| compound | symmetry | system | method | remark | result | experimental value |
|---|---|---|---|---|---|---|
| 3R-AgAlO2 | - | oxygen-site nitrogen (N(O)), assuming phase equilibrium with the bulk decomposition products | r²SCAN with HSE06 band edges | - | ΔHf (EF = E_VBM + Eg/2) 5.01 eV | - |
| tetragonal MgRuTeO6 | P4_2nm, #102 | - | DFT (r2SCAN) | - | E_form -1.6 eV per atom | - |
| orthorhombic Lu2ZnN | Cmcm, #63 | - | the bands' velocities (r²SCAN, with PBEsol's spin-orbit correction) | - | bare plasma frequency from the r2SCAN functional, after any correction for spin-orbit effects 3.07 eV | - |
| MgSO4 | I-4 | - | DFT-PBEsol | - | calculated minimum direct band gap 5.670 eV | - |
| amorphous Ta–Ti–Zr–O (12.2 at.% Ta, 10.3 at.% Ti, 8.8 at.% Zr and 68.7 at.% O) | - | - | r²SCAN+rVV10 | a learned potential made the glass | harmonic lattice specific heat CV at 100 K 0.158 J g⁻¹ K⁻¹; harmonic lattice specific heat CV at 150 K 0.243 J g⁻¹ K⁻¹; harmonic lattice specific heat CV at 200 K 0.311 J g⁻¹ K⁻¹; harmonic lattice specific heat CV at 250 K 0.362 J g⁻¹ K⁻¹; harmonic lattice specific heat CV at 300 K 0.400 J g⁻¹ K⁻¹; harmonic lattice specific heat CV at 400 K 0.449 J g⁻¹ K⁻¹ | - |
| tetragonal Rh2ZnSi | P4/mmm, #123 | - | DFT (r2SCAN) | - | Fermi-level DOS projected onto Rh 4d orbitals (per eV per Rh atom) 0.41; Fermi-level DOS projected onto Zn 3d orbitals (per eV per Zn atom) 0.009; Fermi-level DOS projected onto Si 3p orbitals (per eV per Si atom) 0.19 | - |
| trigonal ScBiGa2O6 | P-3, #147 | - | DD-RSH-CAM | - | calculated VBM–CBM gap 4.5 eV | - |
| NaZnPO4 | P21/c | N on O's site, site 4e at 0.31 0.64 0.09, in the growth that favours it most | r²SCAN with HSE06 band edges | - | defect formation energy of the 0 charge state for EF at the valence band edge 2.39 eV; defect formation energy of the -1 charge state for EF at the valence band edge 5.36 eV | - |
| two-layer HfSe2 slab | - | - | r²SCAN+rVV10 | - | normal stiffness 57.9 GPa/nm; shear stiffness 17.0 GPa/nm; interlayer gap d_gap (nucleus to nucleus) 3.11 Å | - |
| monoclinic Hf4PS5 | C2/m, #12 | - | DFT (r2SCAN) | - | G 52.1 GPa; Young's modulus (Y) 129 GPa; Poisson ratio 0.24; calculated density 7.35 g cm⁻³; bulk modulus −V(∂P/∂V) 80.1 GPa; universal elastic anisotropy (AU) 0.76 | - |
| Na2InBi5 | I4/mmm | - | r²SCAN, from the optical spectrum | - | Drude plasma frequency 6.10 eV | - |
| tetragonal NbNi2Ga | P4/mmm, #123 | - | DFT-PBEsol | - | lowest zone-center optical phonon frequency (negative if imaginary) 147.9 cm-1; phonon-limited in-plane resistivity ρab at 300 K 11.98 micro-ohm cm; phonon-induced electrical resistivity in the c direction at 300 K 13.74 micro-ohm cm; λep 0.396; mean free path le of conduction electrons at 300 K 7.315 nm | NbNi2Ga (Fm-3m): electron–phonon coupling constant 0.5 (by McMillan's formula, McMillan formula) |
| rhombohedral Ca2HgOsO6 | R3, #146 | - | DFT (r2SCAN) | - | in-plane (ab) hole effective mass 7.0 m₀; hole effective mass along the c axis 12 m₀ | - |
| monoclinic Dy4Si3S12 | P2_1/c, #14 | - | DFT (r2SCAN) | 4f levels left out | calculated VBM–CBM gap 2.7 eV | - |
| tetragonal TiCo4Si2 | P4_2/mnm, #136 | - | DFT (r2SCAN) | - | calculated density 6.68 g cm⁻³ | - |
| monoclinic In6S7 | P2_1/m, #11 | - | DFT (r2SCAN) | - | E_form -0.7 eV per atom | - |
| trigonal Ba3Ce2PuO9 | P-3m1, #164 | - | hybrid DFT (HSE06) | - | calculated min. direct gap 3.04 eV | - |
| orthorhombic PrBO3 | Pnma, #62 | hydrogen interstitial defect (H(i)), at the allowed chemical potentials that minimize its formation energy | r²SCAN with HSE06 band edges | - | defect formation energy of the +1 charge state for EF at the valence band edge -1.77 eV; defect formation energy of the -1 charge state for EF at the valence band edge 6.07 eV | - |
| Mg3Al4 | R-3m | - | DFT (r2SCAN) | metallic, and in good metals electrons carry most of the heat | Pugh's ductility index (B/G) 2.66; longitudinal sound velocity vL 5.78 km s⁻¹; shear-wave speed cs 2.89 km s⁻¹; average sound velocity 3.24 km s⁻¹; Debye temperature 360 K; minimum lattice contribution to the thermal conductivity 0.89 W/(m K) | - |
| KRhNpS3 | Cmcm | - | DFT (r2SCAN) | - | net magnetization 0.0 μB/atom | - |
| CsRb2Mn3Cl9 | R-3m | - | r²SCAN+U+rVV10 | - | Cs-site Vzz 1.79 ×10²¹ V/m²; EFG asymmetry parameter η at the Cs site 0.00; magnitude of e²qQ/h at the Cs site 0.149 MHz; maximum cesium nuclear quadrupole resonance (NQR) frequency 0.032 MHz; Rb-site Vzz 1.03 ×10²¹ V/m²; EFG asymmetry parameter η at the Rb site 0.00 | - |
| rhombohedral Co4Ag3 | R-3m, #166 | +0.75% uniaxial deformation along [11-20] | PET-OMat-S (machine-learned potential) | - | mean atomic volume 14 Å^3/atom | - |
| tetragonal HfNbN2 | P4/mmm, #123 | - | r²SCAN+rVV10 | - | net magnetization 0.0 μB/atom | - |
| tetragonal Ta2RuSi2 | P4/mbm, #127 | - | DFT (r2SCAN) | - | ⟨q_Bader⟩(Ta) 1.10 e; ⟨q_Bader⟩(Ru) -1.36 e; ⟨q_Bader⟩(Si) -0.42 e | - |
| tetragonal Cu2InGaS4 | I-42m, #121 | - | HSE06 with spin–orbit coupling | - | intrinsic Seebeck coefficient at 900 K -468 uV/K | - |
| calcite-type InBO3 | R-3c, #167 | 600 K | DFT (r2SCAN) | - | frequency at 50% cumulative lattice thermal conductivity 91 cm-1; frequency at 90% cumulative lattice thermal conductivity 194 cm-1 | - |
| monoclinic InSb2Se4Cl | C2/m, #12 | - | r²SCAN+rVV10 | - | magnitude of e²qQ/h at the Cl site 15.4 MHz; maximum chlorine nuclear quadrupole resonance (NQR) frequency 8.27 MHz | - |
| Ta(110) in contact with Ta-terminated tungsten carbide-type TaN(10−12) | - | - | r²SCAN+rVV10 | this method failed its lab check | reversible work per unit area to separate the interface into two free surfaces 4.08 J m⁻²; min(W_sep, 2γ_metal) 4.08 J m⁻²; Young's contact angle 65 degrees | - |
| tetragonal SnZrO3 | P4mm, #99 | -0.5% uniaxial deformation along [110] | rSCAN | - | mh* (harmonic average over directions) 0.536 m₀ | - |
| tetragonal LaMgSi2 | I4_1/amd, #141 | - | DFT (r2SCAN) | - | Re(ε) at 633 nm 3.5; imaginary part of the dielectric function at 633 nm 21 | - |
| Cu2TiO4 | P-1 | - | DFT (r2SCAN) | - | mean atomic volume 11 Å^3/atom | - |
| orthorhombic Ce3Tl5(111) surface | Cmcm, #63 | outermost layer Tl, subsurface Tl and Ce | DFT (r2SCAN) | - | work function Φ 3.7 eV | - |